crystal  symmetry  theory  computed band gap with spin-orbit coupling [eV]  expt.
HfTa2Rh5  Pbam  r²SCAN  0.00  -
Cu8TeS5  F-43m  r²SCAN  0.00  -
GaAgTe2  I-42d  dielectric-dependent hybrid r2SCAN  1.18  band gap = 1.32 eV
La8RhIr3Au3  R-3m  r²SCAN  0.00  -